First-principles data

Crystal & Space group & System & Theory & Remark & Result & observed \\
\hline
half-Heusler MnIrSn & - & - & DFT-r2SCAN & - & E_f -0.33 eV atom⁻¹ & - \\
sulvanite-type copper tantalum telluride & - & - & DFT-r2SCAN & - & electronic contribution to the dielectric constant from r2SCAN 8.86 & - \\
tetragonal LuSF & P4/nmm & temperature: 300 & Boltzmann equation in PET-MAD, on a structure that the potential relaxed and DFT didn't & - & mean LTC at 300 K (phonon Boltzmann equation, machine-learned force field) 4.68 W m-1 K-1; largest eigenvalue of the κ_l tensor at 300 K (MLIP + BTE) 5.28 W m-1 K-1; lattice thermal conductivity along the least conductive direction at 300 K (BTE, machine-learned potential) 3.49 W m-1 K-1; lattice thermal conductivity anisotropy ratio κ_max/κ_min at 300 K (BTE, machine-learned potential) 1.51; Tr(κ_L)/3 of the isotope-pure crystal at 300 K from the phonon Boltzmann equation with an ML interatomic potential 4.69 W m-1 K-1; avg. phonon linewidth/frequency (300 K, BTE, ML potential) 2.8 % & - \\
rhombohedral strontium fluorotitanate & R-3m & - & DFT-r2SCAN & - & calculated E_g (direct) 5.03 eV & - \\
tetragonal Mn2CuAuIn8 & P422 & - & PET-OMat-S (machine-learned potential) & not the ground state & incompressibility 71 GPa & - \\
Y2Mg2Ru & I4/mmm & - & DFT-r2SCAN & - & magnetization M 0.00 μ_B/atom & - \\
hexagonal ScNbGaC & P-6m2 & - & DFT-r2SCAN & - & mass per unit volume 5.90 g/cc; energy above the convex hull of competing phases 39 meV per atom; energy of cohesion 5.90 eV atom⁻¹; N(E_F) 0.32 per eV per atom & - \\
monoclinic TiSnS2Se2 & P2/m & two-dimensional crystal, 2 layers & RPBE & doubtful: it includes the strain energy of another functional's geometry & cleaving energy -0.28 J m-2 & - \\
trigonal Sn3SeTe2 & P-3m1 & neutral vacancy on the Te sublattice (VTe), 24-atom cell & DFT-PBEsol & - & average outward relaxation of the first-neighbor shell around the defect -0.143 Å; largest atomic shift in the host crystal 0.389 Å & - \\
tetragonal CaCoN & P4/nmm & - & DFT-r2SCAN & - & E_f -0.44 eV atom⁻¹ & - \\
tetragonal RaCaSn & P4/nmm & - & DFT-r2SCAN & - & E_f -0.75 eV atom⁻¹ & - \\
orthorhombic scandium monogermanide & Pnma & - & DFT-PBE & - & mass per unit volume 5.06 g/cc; energy above the convex hull of competing phases 12 meV per atom; energy of cohesion 4.74 eV atom⁻¹; N(E_F) 0.47 per eV per atom & - \\
monoclinic vanadium dioxide fluoride & P21 & - & DFT-r2SCAN & - & mass per unit volume 3.33 g/cc; energy above the convex hull of competing phases 8 meV per atom; energy of cohesion 5.44 eV atom⁻¹ & - \\
orthorhombic Ga3N2P & Imm2 & - & DFT-PBEsol & - & average volume per atom 13.9 Å³/atom & - \\
cubic Fe3WN4 & Pm-3m & - & DFT-r2SCAN & - & mass per unit volume 8.94 g/cc; energy of cohesion 5.22 eV atom⁻¹; N(E_F) 0.318 per eV per atom & - \\
monoclinic Rh2SnGe (100) surface & P21/c & - & RPBE & - & E_ads of OH (RPBE) 0.01 eV & - \\
L10 NbIr & - & - & optB86b-vdW & - & direction-averaged ρλ 5.815 10⁻¹⁶ Ω m²; basal-plane resistivity scaling figure of merit (ρ_0λ) 5.666 10⁻¹⁶ Ω m²; ρ_0 × λ (∥ c) 6.135 10⁻¹⁶ Ω m²; Poisson's ratio (Voigt–Reuss–Hill average) 0.316; longitudinal wave velocity of the polycrystalline aggregate 5.330 km s⁻¹; aggregate shear-wave velocity V_S 2.762 km s⁻¹ & - \\
FeN & Pm-3m & - & DFT-r2SCAN & - & E_f 0.33 eV atom⁻¹ & - \\
rhombohedral Sb & R-3m & -2.25% uniaxial strain along [1-100] & DFT-PBE & - & softest optical mode frequency at q = 0 (negative if unstable) 98.65 1/cm & - \\
Li2Sr2Ni2N3 & I4/mmm & double counting: following, kelvin: 600 & PBEsol+DMFT at 600 K & - & smaller of the magnetic-ion shares of the valence and conduction band edge states in DMFT, taken as 0 when no gap exists or a wide band sets it 0.0 % & - \\
monoclinic LiMnO3 & Cc & - & DFT-r2SCAN & - & average volume per atom 8.6 Å³/atom & - \\
tetragonal CsNi8Bi8 & P4/m & - & r²SCAN+rVV10 & - & E_f -0.03 eV atom⁻¹ & - \\
tetragonal LaIrCuGe2 & P4/nmm & - & DFT-PBE & - & E_f -0.66 eV atom⁻¹ & - \\
AlB2-type HfB2 & P6/mmm & - & PET-OMAD-S (machine-learned potential) & - & Hill shear modulus 207.8 GPa; polycrystalline Young's modulus (Hill) 477.1 GPa; elastic modulus C11 538.1 GPa; elastic modulus C12 47.71 GPa; elastic modulus C13 127.1 GPa; elastic modulus C33 364.3 GPa & shear modulus 223 GPa (ceramic), Young's modulus 500 GPa (polycrystal) \\